TiN(100)/1L MoTe2 junction by r²SCAN+rVV10 → unrelaxed work of adhesion 0.812 J m⁻², monolayer–substrate separation 3.04 Å, contact work function 2.856 eV, sheet-induced vacuum level shift 1.017 eV
Al4CO4 [Cmc2_1] by r2SCAN → hole polaron binding energy (Fröhlich model) 506 meV, electron polaron binding energy (Fröhlich model) 109 meV
SrTe3O8 [P4_2/m] by r2SCAN → energy above the hull (EAH) 0.0 meV per atom, atomisation energy per atom 4.15 eV per atom, ρ 6.21 g/cm3, formation energy E_f calculated with spin–orbit coupling (SOC) -1.518 eV per atom
BaMg3Ag [P6_3/mmc] by r2SCAN → Vzz(Ba) -1.07 ×10²¹ V/m², barium electric field gradient (EFG) asymmetry parameter 0.00, size of the Ba NMR quadrupolar coupling CQ 6.11 MHz, highest-frequency Ba NQR line 3.06 MHz, Vzz(Mg) -1.25 ×10²¹ V/m², magnesium electric field gradient (EFG) asymmetry parameter 0.72
V3C2 [P2_1/m] by r2SCAN → ρλ figure of merit along the worst transport axis 16.1 ×10⁻¹⁶ Ω m²
CaTi2O4-type MgAl2O4, silver on the magnesium site (Ag_{Mg}), 1 in 10 by GW (G₀W₀@r²SCAN) → computed widest gap in the density of states around EF 3.537 eV, computed energy gap between occupied and unoccupied states 3.257 eV
YCmSe3 [Cmcm] by r²SCAN+rVV10 → energy above the hull (EAH) 11 meV per atom, atomisation energy per atom 5.44 eV per atom, ρ 7.26 g/cm3, total magnetic moment 0.00 μB per formula unit, formation energy E_f calculated with spin–orbit coupling (SOC) -2.106 eV per atom
Zr6CdIn [F4_132], 2 + 2 superlattice by r2SCAN → computed Eg 0.00 eV
TaNbW2Se8 [P3m1] by HSE06 → electronic density of states near the Fermi level (within about 0.4 eV) 0.309 states/eV per atom
ordered Ta0.3Nb0.7 [C2/m] by r2SCAN → shear modulus μ 41.1 GPa, E-modulus 115 GPa, Poisson's ratio (μ) 0.40, ρ 11 g/cm3, bulk modulus of elasticity 184 GPa, AU 0.43
amorphous Si77B23 oxynitride with 48% N by r²SCAN+rVV10 (remark: a learned potential made the glass) → harmonic lattice specific heat CV at 500 K 1.01 kJ/(kg K), harmonic lattice specific heat CV at 600 K 1.09 kJ/(kg K)
HfGaAl [Pmma] by PET-MAD-S 1.6 (machine-learned potential) → lowest ω_opt(Γ) (< 0 if imaginary) 68.36 cm-1
Sn5Pb3Si2 [Cm] by optB86b-vdW → electronic density of states near the Fermi level (within about 0.2 eV) 0.143 states/eV per atom
Tl2SnI4 [Cmmm] by r²SCAN+rVV10 → computed direct band gap with SOC 1.92 eV
AgIn5S8 [P-42m] by HSE06 → computed Eg (direct) 1.83 eV, computed band gap including spin-orbit coupling 1.68 eV [experiment: AgIn5S8 (alloy, Fd-3m): band gap = 1.84 eV (ellipsometry)]
ordered Rb0.5K2.5P [P3m1] by PBEsol (remark: without LO-TO splitting) → highest-frequency Γ mode without LO–TO splitting 168 cm-1
Ca2P2S6 [P21/c], holes by HSE06 + spin-orbit coupling → Seebeck coefficient α for a doping density of 1e+18/cm³ at 900 K 792 μV K⁻¹, Seebeck coefficient α for a doping density of 1e+19/cm³ at 900 K 593 μV K⁻¹, Seebeck coefficient α for a doping density of 1e+20/cm³ at 900 K 395 μV K⁻¹, Seebeck coefficient α for a doping density of 1e+21/cm³ at 900 K 196 μV K⁻¹
ZnIrF6 [R-3] by r2SCAN → unit-cell parameter a 4.997 Å, lattice parameter c 13.79 Å
TiMo6 [R-3m] by r2SCAN → elastic tensor component C11 387 GPa, elastic tensor component C12 172 GPa, elastic tensor component C13 191 GPa, elastic tensor component C33 351 GPa, elastic tensor component C44 129 GPa, elastic tensor component C14 -27.6 GPa
NaYP2S6 [P-1] by r2SCAN → electronic part of the relative permittivity (εel) 4.89, ε_ionic 4.69, refractive index 2.21, Δn 0.210, reflectivity below the band gap 0.142, optical polarizability 30.6 Å³ per formula unit
clinopyroxene CaMnSi2O6 by r²SCAN + spin-orbit coupling → magneto-crystalline anisotropy energy density K_MCA 0.046 MJ/m³, magnetic anisotropy ΔE 0.033 meV per magnetic atom
Bi3S3O2 [I4/mmm] by vdW-DF (remark: doubtful: it includes the strain energy of another functional's geometry) → E_form -0.87 eV per atom
EuAuIn [Pnma] by r2SCAN → size of the In NMR quadrupolar coupling CQ 153 MHz, highest-frequency In NQR line 24.7 MHz
Pb3CuGe5O14 [C2/c] by r2SCAN → local magnetic moment on Cu 0.68 μ_B
HgCdSn2Se4 [C2/m] by PBEsol (remark: doubtful: this method may have relaxed the cell to another structure than the given one) → lowest ω_opt(Γ) (< 0 if imaginary) 44.37 cm-1
junction between In0.5625Al0.4375As0.4375P0.5625 and In0.5Al0.3125Ga0.1875As0.8125P0.1875, (110) orientation, at the in-plane lattice constant of AlP0.375Sb0.625 by HSE06 + spin-orbit coupling → CBO (second layer − the first layer) -0.222 eV, VBO (first layer − the second layer) -0.162 eV, computed bandgap of the first layer 1.54 eV, computed bandgap of the second layer 1.15 eV
orthorhombic perovskite LaGaO3, gallium 2p core state, reference: gallium, in space group 64 by r2SCAN → binding energy relative to the valence band maximum 1115.02 eV, core-level shift -1.38 eV, initial-state CLS -3.37 eV, final-state contribution to the CLS 1.98 eV
Sc5TiPd6 [Immm] by r2SCAN → ρλ figure of merit along the worst transport axis 12.8 ×10⁻¹⁶ Ω m²
ordered Mg0.5Cd0.5Se [Pc] by r²SCAN+rVV10 → elastic tensor component C46 2.7 GPa
YB2C2 [Pbam], (011) surface by r2SCAN → vacuum work function 3.47 eV
Zr3Al3Si2C4 [P-3m1], on the lattice of Ti3Al3Si2C4 by LDA → electronic density of states near the Fermi level (within about 0.4 eV) 0.295 states/eV per atom
Nb2Be17 [I4/mcm] by r2SCAN → average volume per atom 9.6 Å³/atom